* rhombohedral MoS₂(0001) with a cubic AlAs(110) overlayer: r²SCAN+rVV10 with HSE06 band edges VBO (AlAs relative to MoS₂) -0.05 eV, CBO (AlAs relative to MoS₂) 0.52 eV
* AuGe₄K₃ (Pmmn, no. 59), mobile electrons: HSE06 + SOC (S²σ/τ)_max at T = 300 K 9.8 ×10¹⁰ W/(m K² s), (S²σ/τ)_max at T = 600 K 25 ×10¹⁰ W/(m K² s), (S²σ/τ)_max at T = 900 K 39 ×10¹⁰ W/(m K² s)
* Zr2TeSe2 (C2/c): r²SCAN D(EF) with spin-orbit interaction 0.57 per eV per atom
* ScTi2N3 (Immm): r²SCAN elastic modulus c11 518 GPa, elastic modulus c12 129 GPa, elastic modulus c13 157 GPa, elastic modulus c22 538 GPa, elastic modulus c23 127 GPa, elastic modulus c33 518 GPa
* GeIrSc (Pnma, no. 62), (101)-oriented surface: r²SCAN γ_surf 1.60 J m⁻²
* Al₂BaSi₂ (P3̄m1, no. 164): r²SCAN electronic DOS at the Fermi energy 0.11 per eV per atom
* LiAsF₆·H₂O (Imma, no. 74): r²SCAN (remark: without LO-TO splitting) ω_max(Γ) 3739 cm⁻¹
* AgCdSb (F4̄3m, no. 216): HSE06 computed electronic band gap 0.00 eV
* N₂O₅Zr₄ (P1, no. 1): r²SCAN shifted to the HSE06 gap static index of refraction (electronic only) 2.36, electronic dielectric constant 5.57, optical constant n at 589 nm 2.44, zero-frequency electronic birefringence Δn(0) 0.050, birefringence Δn at 589 nm 0.061, Abbe number 24
* FeLa₂LiO₆ (R3̄, no. 148), -1% biaxial strain parallel to (112̄0): PBEsol (remark: not the ground state) V/N 10.8 Å3/atom
* CuAt (F-43m), (311) surface: r²SCAN+rVV10 (remark: perhaps lowered by a distortion) γ_surf 0.29 J m⁻²
* Ga₃LaO₆ (Pnma, no. 62): r²SCAN crystallographic density Dx 6.50 g/cc, energy above the lowest-energy combination of other phases 64 meV/atom, atomization energy per atom 5.41 eV atom⁻¹
* CsKNb2O6 (R3m): MACE-MPA-0 (machine-learned potential) V/N 14.8 Å3/atom
* ZrS3 (P21/m): r²SCAN + SOC undoped conductivity σ divided by scattering time τ at 900 K 0.0015 ×10¹⁸ per Ω m s
* SrPS4 (P-1): r²SCAN+rVV10 elastic modulus c45 -5.9 GPa, elastic modulus c46 -0.8 GPa, elastic modulus c56 -1.9 GPa
* AlCa₂Cu₄Si₃ (P4̄m2, no. 115): r²SCAN calcium 3d density of states at the Fermi energy per eV per calcium atom 0.33, copper 3d density of states at the Fermi energy per eV per copper atom 0.13, aluminum 3p density of states at the Fermi energy per eV per aluminum atom 0.35, silicon 3p density of states at the Fermi energy per eV per silicon atom 0.50
* Na2AcLuS4 (P2/m): rMS-RPBEl hole effective mass mh* harmonically averaged over directions 0.729 mₑ
* FNSr₂ (Fd3̄m, no. 227), nitrogen self-interstitial: r²SCAN with HSE06 band edges number of unpaired electrons in the +1 charge state 0.00, number of unpaired electrons in the 0 charge state 1, number of unpaired electrons in the -1 charge state 0.00, number of unpaired electrons in the -3 charge state 0.00
* Ag₂AlGaTe₄ (I4̄, no. 82), neutral vacancy on the aluminum sublattice: r²SCAN+rVV10 total magnetic moment change ΔM upon vacancy formation 0.00 Bohr magnetons
* InSe₂Tl (R3̄m, no. 166): r²SCAN+rVV10 V/N 26.7 Å3/atom; vs measured: InSe2Tl (I4/mcm): volume 27.90 Å³/atom (diffraction)
* Ga₄NiZn (I4/mcm, no. 140): r²SCAN nickel 3d density of states at the Fermi energy per eV per nickel atom 0.32, zinc 3d density of states at the Fermi energy per eV per zinc atom 0.018, gallium 4s density of states at the Fermi energy per eV per gallium atom 0.081, gallium 4p density of states at the Fermi energy per eV per gallium atom 0.27
* Ba₂Ca₉Sr (P4/mmm, no. 123): r²SCAN magnitude of the Sr quadrupole coupling constant 2.31 MHz, highest pure quadrupole resonance frequency of strontium 0.386 MHz
* O₆Re₂Sb (C2/c, no. 15): r²SCAN + SOC (remark: The undoped crystal's own electrons and holes change the coefficient by 10 μV/K or more up to 10²¹ per cm³ at 300 K, up to 10²¹ at 600 K and up to 10²¹ at 900 K, and the second set's often at heavier doping and lower temperature too. Those values, of which some even have their sign reversed, hang on the overlap, and on giving electrons and holes the same relaxation time. r2SCAN can close a real gap. HSE06 gives these bands no gap) undoped conductivity σ divided by scattering time τ at 300 K 100 ×10¹⁸ per Ω m s, undoped conductivity σ divided by scattering time τ at 600 K 99 ×10¹⁸ per Ω m s, undoped conductivity σ divided by scattering time τ at 900 K 92 ×10¹⁸ per Ω m s
* Sr3Rh4Zn4 (I-43m): r²SCAN heat of formation -0.44 eV atom⁻¹